With rVV10, we obtain for α-tungsten monoboride an isotropic shear modulus of 200 GPa, an aggregate Young's modulus of 502 GPa, a ν_iso of 0.252, an elastic constant C11 of 549 GPa, an elastic constant C12 of 233 GPa and an elastic constant C13 of 231 GPa. Experimentally, WB (β, orthorhombic Bf CrB-type, Cmcm) has a Young's modulus of 608 GPa.
With vdW-DF3-opt2, we obtain for antifluorite Mg2Sn in Fm-3m an isotropic shear modulus of 29.0 GPa, an aggregate Young's modulus of 70.6 GPa, a ν_iso of 0.220, an elastic constant C11 of 74.3 GPa, an elastic constant C12 of 25.8 GPa and an elastic constant C13 of 25.8 GPa. Experiment gives it a shear modulus of 34.2 GPa (single crystal, isotropic average of measured single-crystal elastic constants), a C11 of 82 GPa and a C12 of 20.8 GPa.
Calculations on titanium tin carbide MAX phase in P6₃/mmc, hexagonal with r²SCAN+D4 yield an isotropic shear modulus of 103 GPa, an aggregate Young's modulus of 251 GPa, a ν_iso of 0.220, an elastic constant C11 of 286 GPa, an elastic constant C12 of 87.9 GPa and an elastic constant C13 of 77.9 GPa. In the lab, it shows a shear modulus of 83.9 GPa, a Young's modulus of 207.4 GPa and a Poisson's ratio of 0.24.
With PBE0, we obtain for cubic barium stannate an isotropic shear modulus of 103 GPa, an aggregate Young's modulus of 254 GPa, a ν_iso of 0.237, an elastic constant C11 of 295 GPa, an elastic constant C12 of 94.2 GPa and an elastic constant C13 of 94.2 GPa. Experiment gives it a shear modulus of 99.9 GPa (cubic, ceramic), a Young's modulus of 244 GPa (ceramic, 298 K, 95% dense) and a Poisson's ratio of 0.22 (cubic, ceramic, 298 K, about 95% dense, derived from measured E and G).
With PBE0, we obtain for Fe3Al2Si3O12 in Ia-3d an isotropic shear modulus of 90.1 GPa, an aggregate Young's modulus of 231 GPa, a ν_iso of 0.281, an elastic constant C11 of 304 GPa, an elastic constant C12 of 112 GPa and an elastic constant C13 of 112 GPa. As measured, Fe3Al2Si3O12 (Ia-3d) has a shear modulus of 92.1 GPa (polycrystal, ultrasonic), a Young's modulus of 241.8 GPa (almandine), a Poisson's ratio of 0.27 (almandine, 298 K, average over crystal directions), a C11 of 304.8 GPa (almandine garnet, single crystal, 293 K, natural garnet) and a C12 of 112.3 GPa (almandine garnet, single crystal, 293 K, natural garnet).
Calculations on α-bismuth triborate with BLYP (remark: it relaxed far from the starting structure) yield an isotropic shear modulus of 23.4 GPa, an aggregate Young's modulus of 60.3 GPa, a ν_iso of 0.288, an elastic constant C11 of 144 GPa, an elastic constant C12 of 68.0 GPa and an elastic constant C13 of 57.0 GPa.
Calculations on NaBH4 in P42/nmc with r²SCAN+rVV10 yield an isotropic shear modulus of 13.3 GPa, an aggregate Young's modulus of 33.7 GPa and a ν_iso of 0.266.
With r²SCANh, we obtain for Ni31Si12 in P321 an isotropic shear modulus of 75.2 GPa, an aggregate Young's modulus of 203 GPa, a ν_iso of 0.352, an elastic constant C11 of 343 GPa, an elastic constant C12 of 188 GPa and an elastic constant C13 of 168 GPa. When Ni31Si12 (P321) is measured, the Young's modulus is 177 GPa (average in polycrystalline thin film).
With B3LYP, we obtain for B1 strontium selenide an isotropic shear modulus of 27.8 GPa, an aggregate Young's modulus of 67.9 GPa, a ν_iso of 0.223, an elastic constant C11 of 89.4 GPa, an elastic constant C12 of 16.5 GPa and an elastic constant C13 of 16.5 GPa.
With optB88-vdW, we obtain for AlB2-type scandium diboride an isotropic shear modulus of 193 GPa, an aggregate Young's modulus of 433 GPa, a ν_iso of 0.124, an elastic constant C11 of 490 GPa, an elastic constant C12 of 51.0 GPa and an elastic constant C13 of 69.4 GPa. Measurements on it find a Young's modulus of 480 GPa (experiment quoted from Levchenko et al.).